{"formula": "Al3 La3 Pd1 Si2", "sg": "P6̄2m", "xc": "DFT-r2SCAN", "shear modulus [GPa]": 34.6, "Young's modulus E [GPa]": 90.3, "Poisson ratio (ν)": 0.30, "D_calc [g/cm³]": 5.46, "hydrostatic bulk modulus [GPa]": 75.3, "universal elastic anisotropy (AU)": 3.3}
{"formula": "Br6 Cs2 In1 Na1", "sg": "Fm3̄m", "xc": "DFT-PBEsol", "calculated VBM–CBM gap [eV]": 1.87}
{"formula": "LaNiPdSnAs", "sg": "P4/nmm", "xc": "DFT-HSE06", "calculated VBM–CBM gap [eV]": 0.00}
{"formula": "MgCdTe2", "sg": "Cm", "case": "Te on Cd's site, site 2a at 0.75 0 0.25", "xc": "r2SCAN+rVV10 with HSE06 band edges", "number of unpaired electrons (q = +2)": 0.00, "number of unpaired electrons (q = +1)": 1, "number of unpaired electrons (q = 0)": 0.00, "number of unpaired electrons (q = -1)": 1, "number of unpaired electrons (q = -2)": 0.00}
{"formula": "As2 In2 Mg1", "sg": "P6₃/mmc", "xc": "DFT-r2SCAN", "bulk modulus B [GPa]": 55}
{"formula": "Cs4KMn3Br12", "sg": "Im-3m", "xc": "r2SCAN+U+rVV10", "plasma energy [eV]": 0.96, "root mean square (RMS) electron velocity on the Fermi surface [×10⁵ m/s]": 1.85, "ρλ [×10⁻¹⁶ Ω m²]": 106, "spin polarisation of the current [%]": 100}
{"formula": "Ga1 Pt1 Zr1", "sg": "P6̄2m", "xc": "DFT-r2SCAN", "bulk modulus B [GPa]": 170}
{"formula": "Al3 Au4", "sg": "I4/mmm", "xc": "DFT-r2SCAN", "energy below which phonons contribute half of the electrical resistivity at 77 K [meV]": 4.6}
{"formula": "Hf2 Lu2 O7", "sg": "C2/m", "xc": "DFT-r2SCAN", "cohesive energy including spin-orbit coupling [eV/atom]": 7.38}
{"formula": "Zn2Si2AsP3", "sg": "C2", "case": "C on As's site, in the growth that favours it most", "xc": "r2SCAN with HSE06 band edges", "formation energy in the +1 charge state with the Fermi level at the valence band maximum [eV]": 2.69, "formation energy in the 0 charge state with the Fermi level at the valence band maximum [eV]": 2.60, "formation energy in the -1 charge state with the Fermi level at the valence band maximum [eV]": 2.63}
{"formula": "Ba2 O6 Pd1 Y1", "sg": "Fm3̄m", "xc": "DFT-r2SCAN", "normalized volume derivative of the magnetic moment, (V/M)(dM/dV)": 0.14, "hydrostatic bulk modulus [GPa]": 140}
{"formula": "RhPdAl2", "sg": "P4/mmm", "xc": "DFT-r2SCAN", "atomic volume [Å³ per atom]": 13.7}
{"formula": "CaNi2Sb2", "sg": "I4/mmm", "xc": "DFT-r2SCAN", "minimum nickel–antimony bond distance d_min [Å]": 2.49, "minimum calcium–antimony bond distance d_min [Å]": 3.40}
{"formula": "FeB-type TiSi", "xc": "DFT-r2SCAN", "atomic volume [Å³ per atom]": 14.7}
{"formula": "F3 Sc1", "sg": "P6/mmm", "case": "n-type carriers", "xc": "HSE06 + spin-orbit coupling", "(PF/τ)_max (300 K) [×10¹⁰ W/(m K² s)]": 20, "(PF/τ)_max (600 K) [×10¹⁰ W/(m K² s)]": 41, "(PF/τ)_max (900 K) [×10¹⁰ W/(m K² s)]": 56}
{"formula": "perite (PbBiO₂Cl)", "xc": "r2SCAN+rVV10", "calculated VBM–CBM gap [eV]": 2.46, "experimental value": "optical gap = 2.45 eV (at an unstated temperature, by diffuse reflectance, on a powder)"}